Calculations on TlAsSe2 (space group P21/c) (on the r2SCAN+rVV10 structure) with B3LYP (remark: it relaxed far from the starting structure) yield a theoretical minimum vertical gap between the valence and conduction bands of 1.90 eV.

Calculations on Ca2Y2O4IBr (space group P4mm) with SevenNet-0 (machine-learned potential) yield a ΔHf of -2.90 eV atom⁻¹.

With r²SCAN, we obtain for Mg3TeO6 (space group R3) an elastic tensor component C15 of 0.2 GPa.

With r²SCAN, we obtain for InGaPAs (space group Pmn2_1) a frequency of the lowest Γ-point optical mode (negative values denote imaginary frequencies) of 65.27 cm-1.

With r²SCAN, we obtain for TiTaV2Ge2 (space group P4mm) a bulk modulus of 166 GPa.

Calculations on a nickel dopant on a zinc site in ZrCuSiAs-type LaZnAsO (space group P4/nmm) with HSE yield a (-1/0) thermodynamic transition level above the valence band edge of 0.45 eV and a (-1/0) thermodynamic transition level below the conduction band edge of 0.86 eV.

Calculations on Pd2In (space group Pnma) with r²SCAN yield a ΔHf of -0.57 eV atom⁻¹. In experiments on Pd2In (Pnma), the formation enthalpy is -181.2 kJ/mol (powder, 320 K, liquid-tin solution calorimetry).

Calculations on BaHf(AsO4)2 (space group C2/m) with r²SCAN yield a K0 of 53 GPa.

With r²SCAN+rVV10, we obtain for Pt(001)/SrO-terminated SrTiO3(001) an interfacial distance of 2.43 angstrom.

Calculations on AuAlBr3Cl (space group P1) with r²SCAN+rVV10 shifted to the HSE06 gap yield a refractive index at 589 nm in a direction 43° from the a axis of 1.81, a principal refractive index at 589 nm (axis inclined 12° to c) of 1.88 and a refractive index n at 36° from [010] (λ = 589 nm) of 1.99.

With r²SCAN, we obtain for CaNiAl6 (space group P4/mmm) an average partial charge on calcium by Bader partitioning of 1.34 e.

With r²SCAN+rVV10, we obtain for the 121Sb Mössbauer spectrum of RbMg4Bi2Sb (space group P4/mmm) an isomer shift (IS) at the Sb site relative to InSb of 1.46 mm/s, an eQV_zz(Sb) of -0.05 mm/s, an EFG tensor eigenvalue Vzz for Sb of 0.112 ×10²¹ V/m² and a ηQ(Sb) of 0.00.

With r²SCAN, we obtain for KAgTe (space group P-62m) a DOS near EF (about ±0.4 eV) of 0.155 states/eV per atom.

With r²SCAN, we obtain for the (110) surface of Mg2Sc3Cu (space group P4/mmm) (6.9 Å film) a γ_surf of 1.21 J/m^2.

Calculations on BaAu2Zn9 (space group I4_1/amd) with r²SCAN yield an absorption cross section per unit volume of a small sphere in water from 400 to 700 nm of 12 μm²/μm³ and an absorption cross section per unit volume of a small sphere in water from 700 to 1350 nm of 3.7 μm²/μm³.

With HISS, we obtain for lacunar spinel GaV4Se8 (space group F-43m) (geometry optimized with r2SCAN) a theoretical band gap of 0.00 eV. Measurements on it find a band gap of 0.17 eV (cubic lacunar spinel, single crystal, 300 K, infrared reflectivity).